Calculated properties

DFT-r2SCAN gives ZrIn2Ga [I4/mmm] a V/N of 20.6 A^3/atom. r2SCAN+rVV10 gives a configurationally random alloy of Sn0.05Cd0.95Se [P63mc, no. 186] a V/N of 28.6 A^3/atom. r2SCAN+rVV10 gives BiHgN [P-1, no. 2] a V/N of 30.1 A^3/atom. DFT-r2SCAN gives GaO6PaSn [P-31c, no. 163] a V/N of 12.3 A^3/atom. DFT-r2SCAN predicts that wollastonite (CaSiO3) [P-1] has a V/N of 13.2 A^3/atom. Measurements on CaSiO3 (P-1) find a volume of 12.18 Å³/atom (diffraction). PET-MAD-S 1.6 (machine-learned potential) predicts that Ac2BiCs2Li4Sb3 [Cm, no. 8] has a V/N of 34.4 A^3/atom. MACE-MPA-0 (machine-learned potential) predicts that CCrN2V2 [Fmmm, no. 69] ((001)-plane biaxial strain: +0.5%) has a V/N of 8.6 A^3/atom. r2SCAN+D4 predicts that Ge4SeTe3 [P-1, no. 2] has a V/N of 27.6 A^3/atom. r2SCAN+rVV10 predicts that AgBa4Rh [C2/c, no. 15] has a V/N of 40.9 A^3/atom. DFT-HSE06 gives Hg2Mg4SeTe5 [P3m1, no. 156] a V/N of 33.0 A^3/atom. DFT-r2SCAN predicts that Al5As4Sb [I-4m2, no. 119] has a V/N of 24.1 A^3/atom. r2SCAN+rVV10 gives NbTaTe4 [P-6m2, no. 187] a V/N of 27.8 A^3/atom. DFT-HSE06 predicts that AgCl3Mg [R-3, no. 148] has a V/N of 22.7 A^3/atom. DFT-r2SCAN predicts that Ca2Zn6Sn [P-3m1] has a V/N of 19.4 A^3/atom. MACE-MPA-0 (machine-learned potential) gives Pd5Si2 [C2/c, no. 15] (under 4 GPa pressure) a V/N of 14.6 A^3/atom. r2SCAN+rVV10 predicts that Cs2S5Th2 [Cmce, no. 64] has a V/N of 29.0 A^3/atom. DFT-r2SCAN predicts that Bi2NiRuTi2 [I-42d, no. 122] ((001)-plane biaxial strain: -0.8%) has a V/N of 19.2 A^3/atom. DFT-HSE06 predicts that K2NbO6Ta [R3, no. 146] has a V/N of 15.3 A^3/atom. DFT-r2SCAN predicts that epsilon-manganese metal (non-spin-polarized) has a V/N of 10.4 A^3/atom. In the lab, Mn (I-43m) shows a volume of 12.20 Å³/atom (diffraction). r2SCAN+rVV10 predicts that Ag3S2Se2Sn [C2, no. 5] has a V/N of 25.0 A^3/atom. DFT-r2SCAN predicts that PdY3 [Cmcm, no. 63] has a V/N of 28.1 A^3/atom. r2SCAN+rVV10 predicts that Mg5P3 [R-3m, no. 166] has a V/N of 19.4 A^3/atom. MACE-MPA-0 (machine-learned potential) gives Mg2Pb2Se5Sn [I4mm, no. 107] a V/N of 26.7 A^3/atom. DFT-r2SCAN predicts that Al3Ga2Sc [P4/mmm, no. 123] has a V/N of 16.7 A^3/atom.